Calculated properties

r²SCAN gives ordered Ge$_{0.75}$Si$_{0.25}$O$_{2}$ in P3$_{2}$21, trigonal an α$_{a}$ (300 K) of 11.1 10⁻⁶/K, a b-axis CTE at 300 K of 11.1 10⁻⁶/K and a linear thermal expansion coefficient along the c axis at 300 K of 0.9 10⁻⁶/K.

r2SCAN+rVV10 gives gamma-GaSe in R3m, rhombohedral an α$_{a}$ (300 K) of 8.3 10⁻⁶/K, a b-axis CTE at 300 K of 8.3 10⁻⁶/K and a linear thermal expansion coefficient along the c axis at 300 K of 12.6 10⁻⁶/K. Experimentally, GaSe (P-6m2) has a linear thermal expansion coefficient of 10.8 10⁻⁶/K (single crystal, along c, 300 K, Aliev 1972). Experimentally, GaSe (phase not stated) has a linear thermal expansion coefficient of 10.85 10⁻⁶/K (in the basal plane, 300 K).

r²SCAN predicts that SrIrIn2 in Cmcm has an α$_{a}$ (300 K) of 7.0 10⁻⁶/K, a b-axis CTE at 300 K of 21.0 10⁻⁶/K and a linear thermal expansion coefficient along the c axis at 300 K of 13.0 10⁻⁶/K.